L10 CoPt in P4/mmm, uniaxial strain ∥ [110]: +2.4% / BEEF-vdW / frequency of the lowest Γ-point optical mode (negative values denote imaginary frequencies) 136.9 cm-1
Ca2TaMoO6 in P21/c / r²SCAN / bulk elastic modulus 178 GPa
Tl2Co(H2P2O7)2·2H2O in P-1 / r²SCAN+U / stiffness coefficient c11 62.4 GPa / stiffness coefficient c12 8.2 GPa / stiffness coefficient c13 9.6 GPa / stiffness coefficient c22 46.4 GPa / stiffness coefficient c23 13.5 GPa / stiffness coefficient c33 51.8 GPa
Ba-Pd-Cu compound BaPd3Cu2 in P6/mmm / r²SCAN / ΔEf -0.38 eV/atom
InAlO3 in P63/mmc, (10-10) surface / r²SCAN / surface energy per unit area 1.17 J/m2
Hf2FeP2 in P63/mmc / r²SCAN / net spin moment 0.00 Bohr magnetons per atom
lithium silver gallium oxide Li2AgGa3O6 in C2/m / PBEsol / static k value 30.8
Ti2N2O in C2/m, on the lattice of Hf2N2O / SevenNet-l3i5 (machine-learned potential) / frequency of the lowest Γ-point optical mode (negative values denote imaginary frequencies) -156.7 cm-1
ε-TaN in P-62m / r²SCAN / imaginary part of the interband dielectric function at 3 eV 15 / imaginary part of the interband dielectric function at 5 eV 7.5
amorphous 72.6SnO2-27.4In2O3 (mol%) / r²SCAN+rVV10 (remark: a learned potential made the glass) / dens. 6.65 g/cm³
film of SiGe(110) [F-43m] on GaP(110) [F-43m] / r²SCAN+rVV10 with dielectric-dependent hybrid r²SCAN band edges (remark: not checked against measurements) / Ev(SiGe) - Ev(GaP) 0.95 eV
K2Cd(SeO3)2 in R-3m, electrons / HSE06 + SOC / S at carrier concentration 1e+18 cm⁻³ and T = 300 K -455 uV/K / S at carrier concentration 1e+19 cm⁻³ and T = 300 K -262 uV/K / S at carrier concentration 1e+20 cm⁻³ and T = 300 K -106 uV/K / S at carrier concentration 1e+21 cm⁻³ and T = 300 K -98 uV/K
lithium gadolinium selenide LiGdSe2 in R-3m / r²SCAN / G 25.1 GPa / modulus of elasticity 62.9 GPa / negative ratio of transverse to axial strain 0.25 / mass per unit volume 5.64 g/cm³ / bulk modulus −V(∂P/∂V) 41.9 GPa / A^U 0.64
lithium neptunium titanium sulfide Li3Np2TiS6 in C2/m / r²SCAN / magnitude of the Np spin magnetic moment with spin-orbit coupling 3.41 μB / magnitude of the Ti spin magnetic moment with spin-orbit coupling 0.93 μB
ordered Cd0.5Zn0.5PbAs2 in I-4 / PBEsol+D3(BJ) / computed energy gap 0.00 eV
BiNb2O6F in Imma / HSE06 / computed minimum direct band gap 3.58 eV / computed band gap with SOC 3.15 eV
ZrRhB4 in Pbam / r²SCAN / bulk elastic modulus 260 GPa
CaNi4B in P6/mmm / r²SCAN / computed energy gap 0.00 eV
ScCo2Al in P4/mmm / r²SCAN / Bader volume averaged over Sc sites 9.6 Å3 / Bader volume averaged over Co sites 17.7 Å3 / Bader volume averaged over Al sites 8.1 Å3
Ni-Rh-Sn compound NiRhSn2 in Pmc21 / r²SCAN / Bader volume averaged over Ni sites 14.4 Å3 / Bader volume averaged over Rh sites 18.8 Å3 / Bader volume averaged over Sn sites 18.8 Å3
C34H28O16 in P-1 / r²SCAN+rVV10 shifted to the HSE06 gap / principal refractive index at 589 nm (50° from a) 1.58 / refractive index n for 589 nm light polarised at 24° to the c axis 1.84 / principal refractive index at 589 nm (40° from a) 2.50
Hf3SiO8 in I-42m / r²SCAN / electronic part of the relative permittivity (εel) 4.35 / ionic dielectric constant 15.4 / optical refractive index 2.09 / birefringence 0.061 / reflectivity below the band gap 0.124 / electronic polarizability 16.0 Å³ per formula unit
Sc-Fe-Pd compound Sc4FePd3 in P4/mmm / r²SCAN / ΔEf -0.67 eV/atom
strontium aluminum oxide SrAl12O19 in P63mc / r²SCAN (remark: signs depend on the cell's orientation) / piezoelectric stress coefficient e15 -0.04 C/m2 / piezoelectric stress coefficient e31 -0.04 C/m2 / piezoelectric stress coefficient e33 1.07 C/m2
MgCdZnO3 in P-3m1 / r²SCAN / frequency of the lowest Γ-point optical mode (negative values denote imaginary frequencies) 60.02 cm-1
lead titanium oxide PbTiO3 in R-3, calculated at 300 K / r²SCAN+rVV10 / phononic part of the thermal conductivity for heat flow along the crystallographic a axis 6.5 W/m-K / κL along b 6.5 W/m-K / κL,c 1.5 W/m-K [experiment: PbTiO3 (P4mm): thermal conductivity 2 W/(m K) (single crystal), thermal conductivity 5.03 W/(m K) (300 K)]
Ti-Mg-Ga compound TiMgGa in P63/mmc / r²SCAN+D3(BJ)-ATM / volume 16.8 Å³/atom
Hf-Ru-Rh compound Hf4RuRh3 in I4/mmm, (100) facet, 6.8 Å thick film / HSE06 (remark: doubtful: it includes the strain energy of another functional's geometry) / surface energy per unit area 1.78 J/m2
ordered Zr4.5Ti0.5In in P4/mmm / r²SCAN / G 48.7 GPa / modulus of elasticity 125 GPa / negative ratio of transverse to axial strain 0.29 / mass per unit volume 6.84 g/cm³ / bulk modulus −V(∂P/∂V) 98.7 GPa / A^U 0.91
silver gold fluoride Ag5AuF2 in I4/mmm / r²SCAN / bulk elastic modulus 109 GPa
Sc-Ru-Rh-Al compound ScRuRhAl in F-43m / r²SCAN / nearest-neighbour Ru–Al distance 2.68 Å / nearest-neighbour Sc–Rh distance 2.68 Å / nearest-neighbour Sc–Ru distance 2.68 Å
B7P2Bi3Sb2 in R3m, under 2.5 GPa pressure / SevenNet-l3i5 (machine-learned potential) / volume 17.0 Å³/atom